Simulation summary

| Compound | Space group | System | Functional | Remark | Result | lab value |
|---|---|---|---|---|---|---|
| LuAg4 | I4/m | - | r2SCAN | - | incompressibility 98 GPa | - |
| MgGeN₂ (magnesium germanium nitride) | I-42d, no. 122 | - | PBEsol | - | m_h* (harmonic average over directions) 0.535 m₀; shear modulus (VRH average) 79.40 GPa; isotropic Young's modulus in the Voigt–Reuss–Hill (VRH) scheme 203.9 GPa; elastic stiffness coefficient c11 246.6 GPa; elastic stiffness coefficient c12 101.8 GPa | - |
| LuSeCl | P2₁/m, no. 11 | - | r2SCAN | - | volumetric mass density 6.39 g/cm3; energy relative to competing phases 59 meV per atom; atomisation energy per atom 4.96 eV atom⁻¹ | - |
| ordered Cd₀.₇₅Hg₀.₂₅Te | Pm, no. 6 | under uniaxial strain of -1.5% in the [010] direction | PBE | - | strain energy E_s 1.021 meV per atom; uniaxial normal stress (compression negative) -0.571 GPa | - |
| Ti₂MoAl₅ | P4/mmm, no. 123 | - | r2SCAN | - | incompressibility 131 GPa | - |
| Cu₂Si₂S₅ | P1, no. 1 | - | HSEsol | - | theoretical E_g (direct) 2.87 eV; volumetric mass density 3.49 g/cm3; energy relative to competing phases 44 meV per atom | - |
| LiLaS2 | P212121 | - | r2SCAN | - | magnetization M 0.0 μB/atom | - |
| BiW₂O₆ | P4/mmm, no. 123 | - | r²SCAN, from the Fermi surface | - | average plasma frequency 4.39 eV | - |
| rock-salt ScS | Fm-3m | at 8 GPa | r2SCAN | - | electron-phonon coupling parameter 0.689; electronic MFP λ_e (T = 300 K) 3.820 nm | ScS (rocksalt, Fm-3m) at ambient pressure: electron–phonon coupling constant = 0.61 (ceramic, by McMillan's formula, specific heat with McMillan formula) |
| TiMoCo₆ | P-6m2, no. 187 | - | r2SCAN | - | mean atomic volume 11 Å³ per atom | - |
| ilmenite-type MnVO₃ | P-1, no. 2 | start: r²SCAN | spin-polarised G0W0 from r²SCAN | - | E(lowest empty d) − E_CBM (G0W0, r2SCAN starting point) 0.00 eV | - |
| CdAu₂I₄ | I4₁/a, no. 88 | - | PBE | - | formation energy per atom -0.3 eV atom⁻¹ | - |
| Rb₂SrS₄ | I-42d, no. 122 | - | r2SCAN | - | electronic part of the relative permittivity at the r²SCAN level 3.26 | - |
| CuI with 10% CuBr, doped with 10^15 cm⁻³ S, grown at 180 °C with anion share 0.72 | - | - | VASP (PBEsol with hybrid band edges) | - | common logarithm of the number of holes per cubic centimeter 18.36; thermal ionisation energy of the acceptor 0.354 eV; decimal logarithm of the compensation charge density in cm⁻³ 16.41; log10 concentration at the solubility limit (at./cm³) 16.36; thermodynamic supersaturation -0.0617 eV | - |
| ordered Ga₀.₅In₀.₅N | R-3m, no. 166 | - | vdW-DF2 | - | mean atomic volume 13 Å³ per atom | - |
| TlAlO₂ | C222₁, no. 20 | - | HSE06 | - | theoretical E_g (direct) 3.80 eV; volumetric mass density 6.04 g/cm3; energy relative to competing phases 115 meV per atom | - |
| LaMg₅P₄ | P-3m1, no. 164 | - | r2SCAN | - | formation energy per atom -1.0 eV atom⁻¹ | - |
| Al₂CO (aluminum monoxycarbide) | P-4m2, no. 115 | - | HSE06+D3 | - | theoretical band-gap energy 2.0 eV | - |
| La₂TeI₂ | R-3m, no. 166 | nanosheet, number of layers: 2 | vdW-DF-cx | - | cleavage energy 0.3 J m-2 | - |
| Sr₃Fe₂O₄F₄ | Imm2, no. 44 | - | r²SCAN+U | - | formation energy per atom -3.0 eV atom⁻¹ | - |
| BaSr3MgSe5 | R3m | - | r2SCAN | - | volumetric mass density 4.58 g/cm3; energy relative to competing phases 57 meV per atom; atomisation energy per atom 4.32 eV atom⁻¹ | - |
| Pt₅PbSi | P4/mmm, no. 123 | - | r2SCAN | - | r2SCAN plasma frequency 2.89 eV; electrical resistivity of a square nanowire 8 nm wide at 300 K (r2SCAN) 35.4 uOhm cm; electrical resistivity due to phonon scattering at 77 K, calculated with Ziman's formula and the r2SCAN functional 4.74 uOhm cm; phonon-limited (1/ρ)(dρ/dT) at T = 300 K 0.35 % per K; Drude momentum relaxation time at T = 300 K calculated with r²SCAN 26.1 fs; resistivity ratio of the least conductive to the most conductive direction at the r2SCAN level 1.38 | - |
| Hf2VTiN4 | I4/mmm | - | PBEsol | not the ground state | average DOS within approximately ±0.2 eV of the Fermi level 0.555 states/eV per atom; near-E_F spin polarization 29.64 %; shear modulus (VRH average) 168.6 GPa; isotropic Young's modulus in the Voigt–Reuss–Hill (VRH) scheme 417.5 GPa; elastic stiffness coefficient c11 566.7 GPa; elastic stiffness coefficient c12 108.5 GPa | - |
| KVF3 | P63/mmc | - | r²SCAN+U | - | volumetric mass density 3.18 g/cm3; energy relative to competing phases 113 meV per atom | - |
| PrNi₄Ge | Cmmm, no. 65 | - | PBE | - | volumetric mass density 8.37 g/cm3; energy relative to competing phases -22 meV per atom; DOS(E_F) 0.76 per eV per atom | - |
| Na₃AgS₂ | Ibam, no. 72 | - | rev-vdW-DF2 | - | formation energy per atom -0.9 eV atom⁻¹ | - |
| CaMg₂Al₂₀ | Pmma, no. 51 | - | the learned potential PET-MAD, at its own relaxed structure and not DFT's | - | MLIP-relaxed volume 17.42 Å³ per atom; formation energy from a machine learning potential at its own optimized geometries -0.015 eV atom⁻¹; machine-learned force field energy above the hull of competing phases at MLFF-optimised geometries 36 meV per atom | - |
| GeSi3 | P3m1 | -3% biaxial strain in the (0001) plane | GFN1-xTB (tight binding) | - | mean atomic volume 22 Å³ per atom | - |
| CuI:Li ([Li] = 10^16 cm⁻³, growth temperature 225 °C, anion share 0.7) | - | - | HSE (33% exact exchange) with PBEsol spin-orbit shift | - | thermal ionisation energy of the acceptor 0.150 eV | - |
| ordered Ge₀.₇₅Si₀.₂₅ | P-4m2, no. 115 | under uniaxial strain of +4.5% in the [001] direction | PBE | - | mean atomic volume 24 Å³ per atom | - |
| LiMn₂Zn₂P₃ | Cm, no. 8 | - | r²SCAN+rVV10 | - | maximum local moment m_max 3.82 Bohr magnetons; net magnetization 0.00 T; energy gain of the FM state over the most stable alternative spin configuration -372 meV per magnetic atom | - |
| LiBeSbO₄ | Imma, no. 74 | - | r2SCAN | - | formation energy per atom -2.0 eV atom⁻¹ | - |